Calculated properties

| crystal | space group | experimental value | method | remark | result |
|---|---|---|---|---|---|
| cubic ZrRu2Ge | Fm-3m, cubic | - | r2SCAN | may be too low, without LO-TO splitting | highest phonon frequency 306 cm-1 |
| rhombohedral IrSc3O6 | R-3, rhombohedral | - | r2SCAN | - | highest phonon frequency 698 cm-1; highest longitudinal phonon frequency at gamma 698 cm-1; mean phonon frequency 372 cm-1; Debye temperature of the mean phonon frequency 714 K; widest phonon gap 0 cm-1; zero point energy 69.2 meV/atom |
| HfRh3 | Pm-3m | Debye temperature 400 K (Cu3Au type, calorimetric, annealed 3 h at 1700 °C, low-temperature specific heat) | r2SCAN | - | highest phonon frequency 243 cm-1; mean phonon frequency 153 cm-1; Debye temperature of the mean phonon frequency 293 K; widest phonon gap 0 cm-1; zero point energy 28.4 meV/atom; isochoric specific heat at 298 K 0.195 J/(g K) |
| cubic GaIrRuZr | F-43m, cubic | - | r2SCAN | may be too low, without LO-TO splitting | highest phonon frequency 287 cm-1 |
| tetragonal C12H12Ag2N8Zn | P-42_1c, tetragonal | - | r²SCAN+rVV10 | - | highest phonon frequency 3262 cm-1; highest longitudinal phonon frequency at gamma 3262 cm-1; mean phonon frequency 1036 cm-1; Debye temperature of the mean phonon frequency 1987 K; widest phonon gap 1701 cm-1; zero point energy 192.6 meV/atom |
| trigonal MgCa2S3 | P-3m1, trigonal | - | r2SCAN | - | highest phonon frequency 369 cm-1; highest longitudinal phonon frequency at gamma 369 cm-1; mean phonon frequency 208 cm-1; Debye temperature of the mean phonon frequency 399 K; widest phonon gap 0 cm-1; zero point energy 38.7 meV/atom |
| monoclinic Mo2ZnO7 | P2_1, monoclinic | - | r2SCAN | - | highest phonon frequency 996 cm-1; highest longitudinal phonon frequency at gamma 996 cm-1; mean phonon frequency 382 cm-1; Debye temperature of the mean phonon frequency 734 K; widest phonon gap 327 cm-1; zero point energy 71.1 meV/atom |
| tetragonal BiAl2As | I-42d, tetragonal | - | r²SCAN+rVV10 | - | highest phonon frequency 366 cm-1; mean phonon frequency 204 cm-1; Debye temperature of the mean phonon frequency 391 K; widest phonon gap 90 cm-1; zero point energy 37.9 meV/atom; isochoric specific heat at 298 K 0.267 J/(g K) |
| Ba4Mn2O7 | Cmce | - | r²SCAN+U | - | highest phonon frequency 614 cm-1; highest longitudinal phonon frequency at gamma 614 cm-1; mean phonon frequency 262 cm-1; Debye temperature of the mean phonon frequency 503 K; widest phonon gap 0 cm-1; zero point energy 48.7 meV/atom |
| CuNiF4 | P21/c | - | r²SCAN+U | - | highest phonon frequency 597 cm-1; highest longitudinal phonon frequency at gamma 597 cm-1; mean phonon frequency 279 cm-1; Debye temperature of the mean phonon frequency 535 K; widest phonon gap 13 cm-1; zero point energy 51.8 meV/atom |
| monoclinic CoGe | C2/m, monoclinic | CoGe (P213): Debye temperature 403 K (calorimetric, T^3 term of the low-temperature heat capacity) | r2SCAN | - | highest phonon frequency 388 cm-1; mean phonon frequency 197 cm-1; Debye temperature of the mean phonon frequency 377 K; widest phonon gap 0 cm-1; zero point energy 36.6 meV/atom; isochoric specific heat at 298 K 0.349 J/(g K) |
| Nb7B6C3 | Cmmm | - | r2SCAN | - | highest phonon frequency 783 cm-1; mean phonon frequency 429 cm-1; Debye temperature of the mean phonon frequency 822 K; widest phonon gap 108 cm-1; zero point energy 79.7 meV/atom; isochoric specific heat at 298 K 0.369 J/(g K) |
| monoclinic CaYO4 | Cm, monoclinic | - | r2SCAN | has imaginary modes; may be too low, without LO-TO splitting | highest phonon frequency 1199 cm-1 |
| cubic CoFe | Fd-3m, cubic | - | r2SCAN | - | highest phonon frequency 316 cm-1; mean phonon frequency 226 cm-1; Debye temperature of the mean phonon frequency 433 K; widest phonon gap 0 cm-1; zero point energy 42.0 meV/atom; isochoric specific heat at 298 K 0.392 J/(g K) |
| BaPaO3 | Pm-3m | - | r2SCAN | has imaginary modes; may be too low, without LO-TO splitting | highest phonon frequency 735 cm-1 |
| hexagonal Cd2Yb | P6_3/mmc, hexagonal | - | r2SCAN | - | highest phonon frequency 176 cm-1; mean phonon frequency 83 cm-1; Debye temperature of the mean phonon frequency 160 K; widest phonon gap 0 cm-1; zero point energy 15.5 meV/atom; isochoric specific heat at 298 K 0.185 J/(g K) |
| cubic Ta4Ba3O12 | Im-3m, cubic | - | r2SCAN | may be too low, without LO-TO splitting | highest phonon frequency 803 cm-1 |
| monoclinic PtGeO4 | C2/m, monoclinic | - | r²SCAN+rVV10 | - | highest phonon frequency 688 cm-1; highest longitudinal phonon frequency at gamma 688 cm-1; mean phonon frequency 432 cm-1; Debye temperature of the mean phonon frequency 828 K; widest phonon gap 9 cm-1; zero point energy 80.3 meV/atom |
| Li4PbO4 | Cmcm | - | r2SCAN | - | highest phonon frequency 691 cm-1; highest longitudinal phonon frequency at gamma 691 cm-1; mean phonon frequency 384 cm-1; Debye temperature of the mean phonon frequency 737 K; widest phonon gap 49 cm-1; zero point energy 71.5 meV/atom |
| orthorhombic MnCaSiO4 | Pnma, orthorhombic | - | r²SCAN+U | - | highest phonon frequency 1017 cm-1; highest longitudinal phonon frequency at gamma 1017 cm-1; mean phonon frequency 407 cm-1; Debye temperature of the mean phonon frequency 781 K; widest phonon gap 230 cm-1; zero point energy 75.7 meV/atom |
| PbHoCuSe3 | Pnma | - | r2SCAN | - | highest phonon frequency 202 cm-1; mean phonon frequency 110 cm-1; Debye temperature of the mean phonon frequency 211 K; widest phonon gap 0 cm-1; zero point energy 20.5 meV/atom; isochoric specific heat at 298 K 0.216 J/(g K) |
| orthorhombic TiNa2Cl4 | Pbam, orthorhombic | - | r²SCAN+U | - | highest phonon frequency 302 cm-1; highest longitudinal phonon frequency at gamma 302 cm-1; mean phonon frequency 157 cm-1; Debye temperature of the mean phonon frequency 301 K; widest phonon gap 0 cm-1; zero point energy 29.2 meV/atom |
| BaBiO3 | Pm-3m | - | r2SCAN | has imaginary modes; may be too low, without LO-TO splitting | highest phonon frequency 533 cm-1 |
| rhombohedral MnMgN2 | R-3m, rhombohedral | - | r2SCAN | - | highest phonon frequency 714 cm-1; mean phonon frequency 427 cm-1; Debye temperature of the mean phonon frequency 819 K; widest phonon gap 0 cm-1; zero point energy 79.4 meV/atom; isochoric specific heat at 298 K 0.654 J/(g K) |